{"compound": "auricupride (Cu3Au)", "method": "PBE0", "mean atomic volume [Å³/atom]": 13.4, "experimental value": "volume 13.08 Å³/atom (diffraction)"}
{"compound": "rhombohedral Cs3Rb3MnCl8", "space_group": "R-3m, #166", "method": "r²SCAN+U+rVV10", "energy above the convex hull [meV atom⁻¹]": 59, "mass per unit volume [g/cm³]": 2.89}